Sr2LaTaO6 (C2/m) by r2SCAN + spin-orbit coupling -> spin splitting of the valence band 0.00 meV, valence-band spin-splitting coefficient α 0.00 eV Å, spin splitting Δ$_{CB}$ 0.00 meV, SOC-induced spin-splitting parameter α (conduction band) 0.00 eV Å
B2 Mo1 Ta1 (Amm2) by r2SCAN meta-GGA -> PDOS(E$_F$) of tantalum 5d orbitals per eV per atom of Ta 0.54, PDOS(E$_F$) of molybdenum 4d orbitals per eV per atom of Mo 0.69, PDOS(E$_F$) of boron 2p orbitals per eV per atom of B 0.097
Cl6 Cs1 Ga1 Pb1 (P312) by DFT (PBEsol) -> mean atomic volume 34.3 Å³/atom
In1 S2 Sb3 Te4 (Pm), biaxially strained by -2% in the (001) plane by HSE06+D3 -> lattice parameter a 7.054 Å, lattice parameter b 4.039 Å, lattice parameter c 10.66 Å, ρ 5.907 g/cm3, average distance from each atom to its closest neighbor 2.730 Å, minimum first-shell distance around In 2.530 Å
calcia (P6$_3$/mmc) by HSE06 hybrid DFT -> calculated minimum direct energy gap 4.58 eV, calculated E$_g$ (with SOC) 4.58 eV; vs observed: CaO (Fm-3m): smallest direct gap = 7.08 eV (assigned to Γ though others put the least direct gap at X, at an unstated temperature); CaO (rock-salt, Fm-3m): band gap = 7.09 eV
AgRh2F12 (P-1) by PBEsol+U (remark: without LO-TO splitting) -> highest-frequency Γ mode without LO–TO splitting 702 cm-1
RbAuTlSb (Amm2) by HSE06 hybrid DFT -> calculated band gap E$_g$ 0.00 eV
Ca1 Ir1 Zn1 (Imma) by r2SCAN meta-GGA -> shear modulus μ 44.6 GPa, Young's modulus (Y) 118 GPa, Poisson's ratio 0.32, ρ 9.24 g/cm3, K 111 GPa, universal anisotropy index A^U 0.52
Fe1 Hf3 Ir2 (Cmmm) by r2SCAN + spin-orbit coupling -> anisotropy constant K 0.93 MJ/m³, magnetic anisotropy energy (MAE) 0.59 meV per magnetic atom, spin contribution to the magnetization 0.18 T
SrMg2VF8 (Cmmm) by HSE06 hybrid DFT -> calculated band gap E$_g$ 3.81 eV
Mg1 O6 Pd1 Pt2 (Cmmm), temperature: 600 K by r2SCAN meta-GGA -> heat-carrier mean free path (median) 46 nm, median v$_g$ (heat carriers) 3.2 km/s, median lifetime of heat-carrying phonons 12 ps
RhCu2 (P-3m1), (10-10) surface, ending in Cu over Rh by r2SCAN meta-GGA -> surface energy γ 2.00 J m⁻²
Mg30 Mn1 O32 Zn1 (P4/mmm) by r2SCAN+U -> ρ 3.77 g/cm3, energy above the convex hull of competing phases 7 meV per atom
Mn2 O6 Pa1 (I4/mmm) by HSE06 hybrid DFT -> maximum absolute site-projected moment within Mn spheres 2.96 Bohr magnetons
lithium lanthanum polyphosphate (C2/c) by r2SCAN shifted to the HSE06 gap -> long-wavelength refractive index 1.58, high-frequency dielectric constant 2.50, refractive index at 589 nm 1.59, zero-frequency electronic birefringence Δn(0) 0.028, birefringence value (Δn) at λ = 589 nm 0.029, ν$_d$ 87
Co6 Sn1 Y12 (Im$\bar{3}$) by r2SCAN meta-GGA -> ΔH$_f$ -0.19 eV atom⁻¹
marcasite-type nickel diantimonide by DFT (PBEsol) -> ΔH$_f$ -0.23 eV atom⁻¹; vs observed: formation enthalpy = -74.1 kJ/mol (ε)
Mn2 Sc1 Zn4 (I4/mmm) by DFT (PBEsol) (remark: not the ground state) -> polycrystalline transverse sound velocity 2.921 km/s, Debye temperature from elastic wave velocities 397.3 K
Ta (111)/1L MoTe$_2$ contact by r2SCAN+rVV10 -> ideal work of separation (unrelaxed) 1.607 J m⁻², sheet-to-surface distance 2.30 Å, contact work function 3.907 eV, vacuum level shift on adding the 2D layer 0.379 eV
SrMgF4 (Cmc21), O on F's site, site 4a at 0 0.08 0.57 by r2SCAN with HSE06 band edges (remark: further charges may be stable) -> ε(2+/+) − E$_v$ 1.09 eV, E$_c$ − ε(2+/+) 8.04 eV, ε(+/0) − E$_v$ 2.00 eV, E$_c$ − ε(+/0) 7.12 eV, ε(0/-) − E$_v$ 4.40 eV, E$_c$ − ε(0/-) 4.72 eV
Ba1 Ni3 (P6$_3$/mmc) by r2SCAN meta-GGA -> interband contribution to ε$_2$ at 0.5 eV 30, interband contribution to ε$_2$ at 0.75 eV 16, interband contribution to ε$_2$ at 1 eV 20, interband contribution to ε$_2$ at 1.25 eV 14, interband contribution to ε$_2$ at 1.5 eV 13, interband contribution to ε$_2$ at 2 eV 15
C$_{18}$H$_{24}$CdN$_{10}$O$_6$ (P$\bar{1}$), holes by r2SCAN + spin-orbit coupling (remark: The holes are so heavy that they may hop rather than move in bands, which the calculation assumes) -> S (300 K, doping 1e+18 cm⁻³) 663 μV/K, S (300 K, doping 1e+19 cm⁻³) 464 μV/K, S (300 K, doping 1e+20 cm⁻³) 267 μV/K
Y4NiAu3 (Amm2) by r2SCAN meta-GGA -> net magnetization 0.00 Bohr magnetons per atom
Al1 Rh6 V1 (P4/mmm) by r2SCAN meta-GGA -> vanadium electric field gradient (V$_{zz}$) -1.92 ×10²¹ V/m², EFG asymmetry parameter η at the V site 0.00, abs(C$_Q$) for V 2.42 MHz, position of the highest-frequency peak in the vanadium NQR spectrum 0.518 MHz, aluminum electric field gradient (V$_{zz}$) 0.27 ×10²¹ V/m², EFG asymmetry parameter η at the Al site 0.00
Au (111) coating on LaAlO$_3$ (10$\bar{1}$4) by r2SCAN+rVV10 with HSE06 band edges -> barrier height Φ$_{Bn}$ 2.11 eV
amorphous Hf76Ti13La11 oxide by r2SCAN meta-GGA (remark: a learned potential made the glass) -> dielectric constant κ (static) 21.112
Al1 La3 O1 (Pm$\bar{3}$m) by r2SCAN+rVV10, Reuss's bound at 300 K -> bulk modulus in the Reuss approximation at room temperature using r²SCAN with van der Waals corrections 69.8 GPa
Al3GaS6 (Cm) by vdW-DF2 -> hole conductivity effective mass (directional harmonic mean) 0.802 mₑ, mixing energy relative to Ga$_2$S$_3$ and Al$_2$S$_3$ in the I41md structure 1.462 meV per atom
Ac1 Cu1 Te2 (P2$_1$/c) by r2SCAN+rVV10 -> mean atomic volume 29.8 Å³/atom
Mg2CuIn2 (Ibam) by r2SCAN meta-GGA -> ρλ product along the least favorable axis 15.5 ×10⁻¹⁶ Ω m²
Ba3 P3 Sn1 (P2$_1$/c), neutral Sn vacancy, Sn-rich regime by r2SCAN+rVV10 -> net magnetic moment change Δμ 0.0 Bohr magnetons
LuSeH (P-6m2) by HSE06 hybrid DFT -> calculated smallest valence-to-conduction band gap at the same k-point 2.752 eV, median of the energy distribution of optical transitions 6.350 eV